We ran PBE on pyrochlore lead(II) titanate (without spin polarization) and found that its V/N is 14 A^3/atom. Experiment gives PbTiO3 (P4mm) a volume of 12.68 Å³/atom (298 K, diffraction).

We ran r²SCAN on kesterite Ag₂GeS₄Zn and found that its phonon-renormalised electron mass (Fröhlich polaron) is 0.201 mₑ, its Fröhlich αe is 0.40, its large electron polaron binding energy is 14.0 meV and its mean LO-phonon energy ELO is 35 meV.

We ran HSE06@PBE on trigonal BaMg₂Sb₂ (P3̄m1) and found that its theoretical direct band gap is 2.160 eV.

When hexagonal BaRb₃SbTe (P6̄m2) (element: Ba) is calculated with r2SCAN+rVV10, the minimum phonon wavenumber over q = 0 optical modes and cell-doubling modes (r²SCAN with a dispersion correction) is 14 cm^-1.

We ran PBE on tetragonal CsRbTe (P4/nmm) and found that its E_f is -1.0 eV per atom.

We ran r2SCAN+U on Ba2Co2O5 (P-1) and found that its crystallographic density Dx is 5.83 g/cm³.

When antifluorite disodium selenide (biaxial ε∥ = +1%, (111) plane) is calculated with PBEsol (remark: without LO-TO splitting), the highest-frequency Γ mode without LO–TO splitting is 175 cm^-1.

When monoclinic Cl₆CuFeK₂ (P2₁) is calculated with r2SCAN+rVV10, the E_f is -1.5 eV per atom.

When rhombohedral B₂PSb (R3m) is calculated with PBE+D3, the electron effective mass is 0.31 mₑ.

We ran r²SCAN on Li2Al3Sn (P4/mmm) and found that its total magnetic moment per atom is 0.0 μB/atom.

When monoclinic Au₃Cl₆Rh (C2/m) is calculated with HSE06, the theoretical smallest direct gap is 2.44 eV.

We ran r²SCAN on orthorhombic As₂K₂Pt (Cmcm) and found that its total magnetic moment per atom is 0.0 μB/atom.

When hexagonal BiPd (P6₃/mmc) is calculated with r²SCAN, the crystallographic density Dx is 11.58 g/cm³, the cohesive energy (E_coh) is 3.39 eV per atom and the DOS at the Fermi level is 0.435 per eV per atom. Measurements on BiPd (sobolevskite, P63/mmc) find a density of 11.88 g/cm³ (X-ray density).

When zinc-blende ZnSe (F4̄3m) (external pressure of 1 GPa) is calculated with PBEsol, the bulk modulus B0 is 70 GPa. When ZnSe (F-43m) at ambient pressure is measured, the bulk modulus is 61.8 GPa.

We ran r2SCAN+rVV10 on triclinic I₆Pb₂Pt (P1̄) and found that its E_f is -0.5 eV per atom.

We ran LDA on rhombohedral GeSi (R3̄m) (biaxial ε∥ = -0.5%, (112̄0) plane) and found that its ΔE vs. the undeformed cell is 0.640 meV atom⁻¹ and its avg. in-plane stress (+ = tension) is -1.000 GPa.

We ran PET-OMAD-S (machine-learned potential) on cubic BrCl₃Rb₄ (Pm3̄m) and found that its bulk modulus B0 is 15 GPa.

When orthorhombic Ag₂Bi₂S₃Se (Imm2) is calculated with HSE06, the theoretical smallest direct gap is 0.90 eV, the crystallographic density Dx is 7.04 g/cm³ and the energy relative to competing phases is 44 meV atom⁻¹.

We ran HSE06 on orthorhombic CrF₃Na (Pnma) (remark: from a coarse k-mesh) and found that its average altermagnetic spin splitting (HSE06) is 0.000 eV.

When orthorhombic B₃Co₂Mn (Pnma) is calculated with r²SCAN, the crystallographic density Dx is 7.17 g/cm³ and the DOS at the Fermi level is 0.414 per eV per atom.

When orthorhombic As₂Cs₂LaNa (Ibam) is calculated with r²SCAN, the E_f is -0.9 eV per atom.

We ran PBEsol on Mg3BPb (Pm-3m) and found that its crystallographic density Dx is 4.864 g/cm³, its average nearest-neighbour interatomic distance is 2.507 Å, its lattice parameter along the a axis is 4.631 Å and its average Mg-site bond length (2 nearest neighbors) is 2.315 Å.

When a sheet of Pd3P2S8 (P-3m1) (2 layers) is calculated with PBE+D3(BJ), the energy of cleavage is 0.4 J/m^2.

When Rb2LiCoF6 (P-3m1) is calculated with r2SCAN+U, the total magnetic moment per atom is 0.0 μB/atom.